Calculated properties

| Crystal | Symmetry | Theory | vL (polycrystal) [km/s] | vt (polycrystal) [km/s] | ΘD (elastic) [K] | measured |
|---|---|---|---|---|---|---|
| zinc-blende CdTe | F-43m | DFT-PBEsol | 3.228 | 1.559 | 160.5 | longitudinal speed of sound = 3.35 km/s (zincblende), transverse speed of sound = 1.7 km/s (zincblende, 300 K), Debye temperature = 158 K (from elastic constants, from measured elastic constants) |